Calculated properties

compound & symmetry & case & theory & result & observed \\
\hline
CuBeSi & F-43m & - & r2SCAN, harmonic & band-edge frequency ratio f_upper/f_lower of the first phononic bandgap calculated with r2SCAN (1 if no gap exists) 1.25; zero-point energy (ZPE) calculated with r2SCAN 51.8 meV/atom; vibrational contribution to the entropy at 298 K using the r²SCAN functional 66.6 J/(mol K) & - \\
GeSi3 & P3m1 & - & PET-OMAD-S (machine-learned potential) & minimum optical phonon frequency ω_min at the Γ point (imaginary modes negative) 77.18 cm^-1; mean linear thermal expansivity at 300 K 1.831 ppm/°C; linear thermal expansion coefficient perpendicular to the c axis at 300 K 4.372 ppm/°C; c-axis coefficient of thermal expansion (CTE) at 300 K -3.250 ppm/°C; average Grüneisen parameter at 300 K 0.270; heat capacity at 300 K under constant pressure 83.60 J/(mol K) & - \\
Mg2RhH6 & Fm-3m & temperature: 50 & PET-MAD, anharmonic (SCPH), on a structure that the potential relaxed and DFT didn't & vibrational entropy at 50 K from SCPH with a machine-learning potential 6.3 J/(mol K); minimum T with no imaginary phonon modes (SCPH + MLIP) 0.0 K & - \\
antifluorite Li2Te & - & - & PET-OMAD-S (machine-learned potential) & mean linear thermal expansivity at 300 K 19.16 ppm/°C; average Grüneisen parameter at 300 K 0.884; heat capacity at 300 K under constant pressure 68.76 J/(mol K); absolute entropy at 298.15 K 93.51 J/(mol K) & - \\
Ir2BeZn & Fm-3m & element: Zn & a learned potential, harmonic, at constant volume, on a structure that the potential relaxed and DFT didn't & constant-volume heat capacity C_V at 298 K (MLIP, harmonic approximation) 90.4 J/(mol K) & - \\
AlTaO4 & C2/m & - & a learned potential, quasi-harmonic to first order, at constant pressure, on a structure that the potential relaxed and DFT didn't & C_p at 300 K (MLIP) 104.4 J/(mol K) & heat capacity = 97.08 J/(mol K) (polycrystal, 273 K, DSC) \\
MoPt2 & Immm & - & GGA-PBEsol & minimum optical phonon frequency ω_min at the Γ point (imaginary modes negative) 110.8 cm^-1; mean linear thermal expansivity at 300 K 7.582 ppm/°C; average Grüneisen parameter at 300 K 2.587; heat capacity at 300 K under constant pressure 73.98 J/(mol K); absolute entropy at 298.15 K 105.57 J/(mol K) & - \\
LiCa2IO6 & R-3 & - & a learned potential, harmonic, on a structure that the potential relaxed and DFT didn't & upper edge divided by lower edge of the lowest-frequency gap in the phonon spectrum computed with a machine-learning force field (1 without a gap) 1.03; zero-point energy from a machine-learned potential 69.0 meV/atom; harmonic lattice entropy at 298 K from ML force field phonons 201 J/(mol K) & - \\
PdMgF6 & R-3 & - & GGA-PBEsol & minimum optical phonon frequency ω_min at the Γ point (imaginary modes negative) 136.7 cm^-1; mean linear thermal expansivity at 300 K 20.72 ppm/°C; average Grüneisen parameter at 300 K 0.725; heat capacity at 300 K under constant pressure 162.88 J/(mol K); absolute entropy at 298.15 K 171.92 J/(mol K) & - \\
C14 Laves phase BaMg2 & - & - & PET-OMAD-S (machine-learned potential) & minimum optical phonon frequency ω_min at the Γ point (imaginary modes negative) 42.92 cm^-1; mean linear thermal expansivity at 300 K 33.14 ppm/°C; average Grüneisen parameter at 300 K 1.649; heat capacity at 300 K under constant pressure 76.26 J/(mol K); absolute entropy at 298.15 K 130.65 J/(mol K) & - \\
pyrite-type PdAs2 & - & - & GGA-PBEsol & minimum optical phonon frequency ω_min at the Γ point (imaginary modes negative) 90.66 cm^-1; mean linear thermal expansivity at 300 K 8.986 ppm/°C; average Grüneisen parameter at 300 K 1.611; heat capacity at 300 K under constant pressure 71.19 J/(mol K); absolute entropy at 298.15 K 92.55 J/(mol K) & - \\
Lu4Pd3 & I4/mmm & - & a learned potential, harmonic, on a structure that the potential relaxed and DFT didn't & upper edge divided by lower edge of the lowest-frequency gap in the phonon spectrum computed with a machine-learning force field (1 without a gap) 1; zero-point energy from a machine-learned potential 16.6 meV/atom; harmonic lattice entropy at 298 K from ML force field phonons 331.8 J/(mol K) & - \\
Li4PtH2F2 & I4/mmm & - & PET-OMAD, quasi-harmonic to first order, at constant pressure (on a structure that the potential relaxed and DFT didn't) & C_p at 300 K (MLIP) 179.1 J/(mol K) & - \\
K6Ba3P4 & R3m & - & PBEsol, quasi-harmonic to first order, at constant pressure, with the electrons' part, if any & isobaric heat capacity C_p at 300 K (PBEsol) 326 J/(mol K) & - \\
AcC6 & P6/mmm & - & PBEsol, harmonic & upper bound over lower bound of the lowest phononic bandgap from DFT-PBEsol (taken as 1 without a gap) 1; phonon zero-point energy (ZPE) with the PBEsol functional 139.1 meV/atom; vibrational entropy at 298 K (PBEsol) 87.5 J/(mol K) & - \\
4H hexagonal Ag & - & initial space group P63/mmc & GGA-PBEsol & minimum optical phonon frequency ω_min at the Γ point (imaginary modes negative) 52.91 cm^-1; mean linear thermal expansivity at 300 K 17.03 ppm/°C; linear thermal expansion coefficient perpendicular to the c axis at 300 K 17.62 ppm/°C; c-axis coefficient of thermal expansion (CTE) at 300 K 15.85 ppm/°C; average Grüneisen parameter at 300 K 2.466; heat capacity at 300 K under constant pressure 25.39 J/(mol K) & Ag (Fm-3m): linear thermal expansion coefficient = 19 10⁻⁶/K (>99% pure), Grüneisen parameter = 2.355 (derived from tabulated expansion, bulk modulus, density and specific heat), heat capacity = 25.3 J/(mol K) (bulk); Ag (fcc (A1), Fm-3m): linear thermal expansion coefficient = 19.7 10⁻⁶/K (273 to 373 K); Ag (fcc, Fm-3m): linear thermal expansion coefficient = 19.7 10⁻⁶/K (293 to 313 K) \\
CdCN2 & R-3m & - & PET-OMAD-S (machine-learned potential) & absolute entropy at 298.15 K 87.44 J/(mol K) & - \\
wurtzite BP & P63mc & at 16 GPa & GGA-PBEsol & minimum optical phonon frequency ω_min at the Γ point (imaginary modes negative) 201.6 cm^-1; mean linear thermal expansivity at 300 K 1.665 ppm/°C; linear thermal expansion coefficient perpendicular to the c axis at 300 K 1.595 ppm/°C; c-axis coefficient of thermal expansion (CTE) at 300 K 1.806 ppm/°C; average Grüneisen parameter at 300 K 0.533; heat capacity at 300 K under constant pressure 27.40 J/(mol K) & BP (cubic, F-43m) at ambient pressure: heat capacity = 29.6 J/(mol K); BP (zincblende, F-43m) at ambient pressure: linear thermal expansion coefficient = 3.65 10⁻⁶/K \\
ordered Ga0.5Al0.5N & P-4m2 & - & GGA-PBEsol & minimum optical phonon frequency ω_min at the Γ point (imaginary modes negative) 161.0 cm^-1; mean linear thermal expansivity at 300 K 3.486 ppm/°C; average Grüneisen parameter at 300 K 0.812; heat capacity at 300 K under constant pressure 33.14 J/(mol K); absolute entropy at 298.15 K 26.70 J/(mol K) & - \\
B2 RuAl & Pm-3m & at 12 GPa & LDA & mean linear thermal expansivity at 300 K 5.970 ppm/°C; average Grüneisen parameter at 300 K 1.735; heat capacity at 300 K under constant pressure 44.44 J/(mol K); absolute entropy at 298.15 K 46.44 J/(mol K) & - \\
θ-Al2Cu & - & pressure: 6 GPa & GGA-PBEsol & minimum optical phonon frequency ω_min at the Γ point (imaginary modes negative) 154.0 cm^-1; mean linear thermal expansivity at 300 K 11.69 ppm/°C; linear thermal expansion coefficient perpendicular to the c axis at 300 K 9.438 ppm/°C; c-axis coefficient of thermal expansion (CTE) at 300 K 16.19 ppm/°C; average Grüneisen parameter at 300 K 1.726; heat capacity at 300 K under constant pressure 69.27 J/(mol K) & Al2Cu (I4/mcm) at ambient pressure: linear thermal expansion coefficient = 16.1 10⁻⁶/K, heat capacity = 73.56 J/(mol K) (290 to 373 K, mean over 17-100 C) \\
ScPtAl & Pnma & - & PET-MAD, by thermodynamic integration & melting temperature T_m calculated with a foundation potential 1811 K; uMLIP-predicted latent heat of melting 84.0 kJ/mol; relative volume change upon melting from a universal machine-learning interatomic potential 5.4 % & - \\
Heusler Co2MnSi & - & - & r2SCAN, quasi-harmonic to first order, at constant pressure, with the electrons' part, if any & heat capacity at constant pressure at 300 K (r2SCAN) 89.2 J/(mol K) & - \\
TbRhIn & P-62m & - & PBEsol, quasi-harmonic to first order, at constant pressure, with the electrons' part, if any & isobaric heat capacity C_p at 300 K (PBEsol) 75.6 J/(mol K) & - \\
Sr6In4Pb & P4/mmm & - & a learned potential, harmonic, on a structure that the potential relaxed and DFT didn't & upper edge divided by lower edge of the lowest-frequency gap in the phonon spectrum computed with a machine-learning force field (1 without a gap) 1; zero-point energy from a machine-learned potential 15.7 meV/atom; harmonic lattice entropy at 298 K from ML force field phonons 547 J/(mol K) & - \\
CaCu2Al2 & I4/mmm & - & a learned potential, harmonic, on a structure that the potential relaxed and DFT didn't & upper edge divided by lower edge of the lowest-frequency gap in the phonon spectrum computed with a machine-learning force field (1 without a gap) 1.07; zero-point energy from a machine-learned potential 33.9 meV/atom; harmonic lattice entropy at 298 K from ML force field phonons 156.0 J/(mol K) & - \\
PrW4C4 & I4/m & - & PET-OMat, quasi-harmonic to first order, at constant pressure (on a structure that the potential relaxed and DFT didn't) & C_p at 300 K (MLIP) 178.2 J/(mol K) & - \\
BaLaTiO4 & P4/nmm & double counting: following, kelvin: 600 & PBEsol+DMFT at 600 K & share of the density of states projected onto magnetic ions at the poorer gap edge in dynamical mean-field theory (0 if there is no gap or a wide band sets it) 0.0 %; electronic heat capacity coefficient by DMFT 25.9 mJ/(mol K²) & - \\
PrPdIn5 & P4/mmm & - & a learned potential, quasi-harmonic to first order, at constant pressure, on a structure that the potential relaxed and DFT didn't & C_p at 300 K (MLIP) 175.0 J/(mol K) & - \\
zinc-blende InSb & F-43m & - & GGA-PBEsol & mean linear thermal expansivity at 300 K 5.130 ppm/°C; average Grüneisen parameter at 300 K 0.568; heat capacity at 300 K under constant pressure 48.48 J/(mol K); absolute entropy at 298.15 K 88.92 J/(mol K) & linear thermal expansion coefficient = 5.37 10⁻⁶/K (295 K), Grüneisen parameter = 0.56 (high-temperature value, thermal expansion), heat capacity = 49.5 J/(mol K) (298.15 K, evaluated compilation), standard entropy = 20.95 cal/(mol K) (298 K) \\
Sn3STe2 & P-3m1 & - & PET-OMAD-S (machine-learned potential) & minimum optical phonon frequency ω_min at the Γ point (imaginary modes negative) 27.07 cm^-1; mean linear thermal expansivity at 300 K 24.89 ppm/°C; linear thermal expansion coefficient perpendicular to the c axis at 300 K 2.212 ppm/°C; c-axis coefficient of thermal expansion (CTE) at 300 K 70.25 ppm/°C; average Grüneisen parameter at 300 K 2.522; heat capacity at 300 K under constant pressure 155.34 J/(mol K) & - \\
RbNaSiO3 & P21 & - & a learned potential, harmonic, at constant volume, on a structure that the potential relaxed and DFT didn't & constant-volume heat capacity C_V at 298 K (MLIP, harmonic approximation) 111.6 J/(mol K) & - \\